1. Au5Bi2Sb4 [C2/c], (130) surface: r2SCAN+D4 γ_surf 0.56 J/m²
2. Na4CdO3 [P21/c], (012) surface: r2SCAN+rVV10 γ_surf 0.72 J/m²
3. orthorhombic Ta2ZrC3 [#71], neutral vacant carbon site (Va_C) (site 2 of 2), 30-atom cell: r²SCAN density of states within about 0.4 eV of the Fermi energy 0.274 states/eV per atom
4. 84R-SiC [#160]: r2SCAN shifted to the HSE06 gap static refractive index n(0) 2.50, optical permittivity ε_opt 6.24, index of refraction at 589 nm 2.57, long-wavelength birefringence 0.035, birefringence at 589 nm 0.042, Abbe value 31; vs expt.: SiC (3C, F-43m): electronic permittivity 6.5; SiC (6-layer polytype, P63mc): size of the birefringence 0.043 (at 589 nm, Thibault's sodium-light value); SiC (phase not stated): refractive index 2.65 (powder)
5. monoclinic GaCu2Y2 [#15]: r²SCAN nearest-neighbour spacing d(Cu–Cu) 2.46 Å, dNN(Cu–Ga) 2.58 Å, dNN(Y–Cu) 2.93 Å
6. orthorhombic ZrSrO3 [#62], chromium dopant on a zirconium site (Cr_Zr): HSE06 free-to-bound emission linewidth at 300 K (electron capture in charge state 0) 0.74 eV
7. Cd2ZnTe3 [Cc]: HSEsol calculated lowest direct bandgap 1.70 eV, calculated fundamental gap including spin–orbit effects 1.40 eV, crystal density 5.86 g/cm3, energy above the convex hull of competing phases 4 meV atom⁻¹
8. hexagonal Co9MnZrTm5Si2 [#186]: r²SCAN (remark: 4f moments left out) max. atomic moment 3.30 Bohr magnetons, saturation magnetic polarisation Js 0.30 T, absolute value of the spin polarization at EF 19 %, energy of the lowest non-ferromagnetic order relative to the ferromagnetic state -13 meV per magnetic atom